| composition | unit cell volume [Å³], measured |
|---|---|
| Tb8CrTe13Cl (Cmc21, Z = 4, 153 K, diffraction) | 2594 |
| LiCo6Ge6 (P6/mmm, 13 atoms per cell, single crystal, X-ray diffraction) | 170.6 |
| SiO2 (β-quartz, P6222, Z = 3, 1000 K) | 118.2 |
| Zr(Al0.25Fe0.75)2 (alloy, C14, P63/mmc, 12 atoms per cell) | 183.2 |
| HgI2 (red tetragonal, P42/nmc, 6 atoms per cell) | 237.6 |
| InMnO3 (hexagonal YMnO3 type, P63cm, Z = 6) | 343 |
| PbClF (P4/nmm, 6 atoms per cell, diffraction) | 121.9 |
| YbAl10Os2 (Cmcm, 52 atoms per cell, 293 K, diffraction) | 844.6 |
| Ge2Ni2Y (ThCr2Si2 type, I4/mmm, Z = 2) | 159.7 |
| SrTl (B2, Pm-3m, 2 atoms per cell) | 64.96 |
| Sr2Nb5O9 (P4/mmm, 16 atoms per cell, 293 K, diffraction) | 206.5 |
| Cu (face-centered cubic, Fm-3m, 4 atoms per cell, 300 K) | 47.24 |
| NiAl2O4 (spinel, Fd-3m, 56 atoms per cell) | 521.7 |
| ThMn2Ge2 (ThCu2Si2 type, I4/mmm, 10 atoms per cell, 293 K) | 182.3 |
| ZnAl2Se4 (defect chalcopyrite, I-4, Z = 2, 298 K) | 330.1 |
| ZrC (Fm-3m, Z = 4) | 103 |